First-principles data

Task: estimate the r²SCAN result for Mn<sub>2</sub>Si<sub>3</sub>O<sub>8</sub> (space group P-4, No. 81).
Answer: formation enthalpy -2.65 eV/atom

Task: estimate the r²SCAN result for Ru<sub>2</sub>Fe<sub>2</sub>V<sub>3</sub> (space group R-3m, No. 166).
Answer: calculated band gap 0.00 eV

Task: estimate the r²SCAN result for Ag<sub>3</sub>AsS<sub>3</sub> (space group R3c, No. 161).
Answer: theoretical density 5.41 g cm⁻³, E<sub>hull</sub> (compound itself excluded from the hull) -6 meV per atom and cohesive energy (E<sub>coh</sub>) 3.07 eV/atom
In experiments on it, the density is 5.49 g/cm³ (trigonal).

Q: What does r2SCAN+rVV10 give for the (101) surface of K2SnBr6 (space group P4/mnc) (ending in Br over KBr)?
A: The specific surface energy is 0.15 J/m2.

Q: What does r2SCAN+rVV10 give for C<sub>11</sub>H<sub>8</sub>FeN<sub>4</sub>O<sub>7</sub> (space group P-1, No. 2)?
A: The hydrostatic pressure coefficient of the energy gap is 16.4 meV/GPa, the calculated band-gap deformation potential dE_g/d ln V is -0.27 eV, the calculated slope of the minimum direct gap vs. ln(V/V<sub>0</sub>) is -0.20 eV, the logarithmic derivative of the magnetic moment with respect to volume is -0.21 and the bulk modulus (K) is 16.2 GPa.

Task: estimate the HSE06 result for BiCu6O8Br (space group Fm-3m).
Answer: calculated band gap 1.04 eV

Q: What does r2SCAN + spin-orbit coupling give for electron carriers in tetragonal double perovskite TaYBa<sub>2</sub>O<sub>6</sub>?
A: The maximum PF/τ at 300 K is 21 ×10¹⁰ W/(m K² s), the maximum PF/τ at 600 K is 56 ×10¹⁰ W/(m K² s) and the maximum PF/τ at 900 K is 89 ×10¹⁰ W/(m K² s).

Q: What does HSE06 give for LaBaS<sub>2</sub>F (space group P4/nmm, No. 129) (biaxially strained by -0.5% in the (100) plane)?
A: The lowest optical-branch frequency at the BZ center (negative for an imaginary mode) is 11.92 1/cm.

Q: What does r²SCAN give for SnMg<sub>5</sub>Y<sub>6</sub> (space group Cmmm, No. 65)?
A: The Im ε<sub>inter</sub> at ħω = 0.5 eV is 26, the Im ε<sub>inter</sub> at ħω = 0.75 eV is 19, the Im ε<sub>inter</sub> at ħω = 1 eV is 19, the Im ε<sub>inter</sub> at ħω = 1.25 eV is 23, the Im ε<sub>inter</sub> at ħω = 1.5 eV is 27 and the Im ε<sub>inter</sub> at ħω = 2 eV is 18.

Task: estimate the r2SCAN+rVV10 result for Ga<sub>4</sub>SiGe<sub>3</sub>Te<sub>4</sub> (space group Cm, No. 8).
Answer: hole effective mass (harmonic mean over directions) 0.200 m₀, maximum zone-centre phonon frequency ω<sub>max</sub> of the modelled cell 395.3 1/cm and mixing energy relative to GaGeTe and GaSiTe in the R-3m structure 0.686 meV per atom

Q: What does GGA-PBEsol give for TiAu3 (space group P4/mmm)?
A: The formation enthalpy is -0.29 eV/atom.

Q: What does r²SCAN give for RuNa<sub>3</sub>O<sub>4</sub> (space group C2/m, No. 12)?
A: The energy above the convex hull is 0.0 meV per atom, the cohesive energy (E<sub>coh</sub>) is 4.21 eV/atom and the theoretical density is 4.17 g cm⁻³.

Q: What does r²SCAN give for MgNaHSe (space group R-3m, No. 166)?
A: The m<sub>h</sub>* (ab plane) is 4.2 m₀ and the hole effective mass along the c axis is 0.42 m₀.

Task: estimate the r2SCAN+rVV10 result for F-43m GaSb(110) on I-42d AgInSe2(110) (remark: not checked against measurements).
Answer: VBM of the film relative to the substrate 0.93 eV and CBM of the film relative to the substrate 0.88 eV

Task: estimate the r²SCAN result for Ta<sub>2</sub>MgS<sub>4</sub> (space group Imm2, No. 44).
Answer: volume 18.3 Å^3/atom

Q: What does r2SCAN+rVV10 give for K<sub>2</sub>Po<sub>5</sub> (space group C2/m, No. 12)?
A: The density of states at the Fermi level is 0.098 per eV per atom.

Q: What does r²SCAN give for BaHfSi3O9 (space group P-6c2)?
A: The vibrational frequency with the highest IR intensity is 941 1/cm, the maximum IR mode intensity is 3427 km/mol, the combined IR intensity of all vibrational modes is 11730 km/mol and the highest polar longitudinal optical phonon frequency is 1101 1/cm.

Task: estimate the r2SCAN + spin-orbit coupling result for electron carriers in Ag<sub>6</sub>SrF<sub>8</sub> (space group R-3, No. 148) (remark: The undoped crystal's own electrons and holes change the coefficient by 10 μV/K or more up to 10¹⁸ per cm³ at 900 K, and the second set's often at heavier doping and lower temperature too. Those values hang on the gap, and on giving electrons and holes the same relaxation time. r2SCAN usually makes a gap too narrow. HSE06 gives these bands a gap of 2.39 eV).
Answer: thermoelectric power (TEP) at 600 K with doping of 1e+18 per cubic centimetre -523 μV K⁻¹, thermoelectric power (TEP) at 600 K with doping of 1e+19 per cubic centimetre -327 μV K⁻¹ and thermoelectric power (TEP) at 600 K with doping of 1e+20 per cubic centimetre -147 μV K⁻¹

Q: What does r²SCAN give for calcite-type FeBO3 (space group R-3c)?
A: The shear modulus is 102 GPa and the modulus of elasticity is 260 GPa.
Measurements on it find a shear modulus of 115.1 GPa (trigonal, 298 K, Hill average from measured single-crystal stiffnesses, Brillouin scattering).

Task: estimate the PET-MAD-S 1.6+D3(BJ) (machine-learned potential) result for SiF<sub>4</sub> (space group I-43m, No. 217) (at 6 GPa).
Answer: volume 11.7 Å^3/atom
As measured, SiF4 (I-43m) at ambient pressure has a volume of 15.83 Å³/atom (diffraction).

Task: estimate the r2SCAN+rVV10 result for hexagonal Ti<sub>2</sub>AlC(0001) on top of chalcopyrite MgGeAs<sub>2</sub>(100).
Answer: minimum distance across the interface d<sub>min</sub> 2.48 Å and interface dipole Δ 0.824 eV

Task: estimate the HSE06 result for Pt<sub>8</sub>ReO<sub>32</sub>PS<sub>6</sub> (space group P2, No. 3).
Answer: calculated band gap 1.52 eV

Task: estimate the MACE-MPA-0 (machine-learned potential) result for IrSrO<sub>3</sub> (space group Imma, No. 74).
Answer: formation enthalpy -1.73 eV/atom

Task: estimate the r2SCAN+rVV10 result for Bi<sub>5</sub>PtBa<sub>2</sub> (space group I4mm, No. 107).
Answer: Im ε<sub>inter</sub> at ħω = 3 eV 8.7 and Im ε<sub>inter</sub> at ħω = 5 eV 5.7

Q: What does r2SCAN+rVV10 give for Nb2NiTe5 (space group Cmcm)?
A: The per-atom electron population of the occupied Te(5p) states is 4.2 and the E<sub>F</sub>-referenced center of mass of the occupied Te 5p partial DOS is -3.05 eV.

Q: What does r²SCAN give for LiEu<sub>4</sub>C<sub>3</sub>N<sub>6</sub>I<sub>3</sub> (space group P6<sub>3</sub>/mmc, No. 194)?
A: The hydrostatic pressure coefficient of the energy gap is -25.2 meV/GPa, the calculated band-gap deformation potential dE_g/d ln V is 1.16 eV, the calculated slope of the minimum direct gap vs. ln(V/V<sub>0</sub>) is 1.16 eV, the logarithmic derivative of the magnetic moment with respect to volume is 0.01 and the bulk modulus (K) is 45.9 GPa.

Task: estimate the LAK result for ZrHf<sub>3</sub>Y<sub>3</sub>LaO<sub>14</sub> (space group R-3m, No. 166) (remark: doubtful: it includes the strain energy of another functional's geometry).
Answer: formation enthalpy -3.95 eV/atom

Q: What does r2SCAN+rVV10 give for BaSbSe<sub>2</sub>F (space group P-1, No. 2)?
A: The elastic stiffness C11 is 70.7 GPa, the elastic stiffness C12 is 10.1 GPa, the elastic stiffness C13 is 18.0 GPa, the elastic stiffness C22 is 54.5 GPa, the elastic stiffness C23 is 18.7 GPa and the elastic stiffness C33 is 37.4 GPa.

Q: What does HSE06 give for Sr3LaAl3O9 (space group R3c)?
A: The calculated band gap is 5.33 eV.

Q: What does PET-MAD-S 1.6 (machine-learned potential) give for HgRb<sub>2</sub>F<sub>6</sub> (space group Fm-3m, No. 225)?
A: The arithmetic mean of the Voigt and Reuss shear moduli is 9.45 GPa, the E<sub>VRH</sub> is 23.91 GPa, the second-order elastic constant C<sub>11</sub> is 27.35 GPa, the second-order elastic constant C<sub>12</sub> is 11.74 GPa, the second-order elastic constant C<sub>44</sub> is 10.74 GPa and the Poisson's ratio (Voigt–Reuss–Hill average) is 0.265.

Q: What does MACE-MPA-0 (machine-learned potential) give for Al<sub>2</sub>NiMo (space group Fm-3m, No. 225) (biaxially strained by +2% in the (001) plane)?
A: The volume is 13.5 Å^3/atom.

Q: What does evGW@r2SCAN give for B<sub>3</sub>P<sub>2</sub>N (space group P3m1, No. 156)?
A: The calculated minimum direct band gap is 2.387 eV.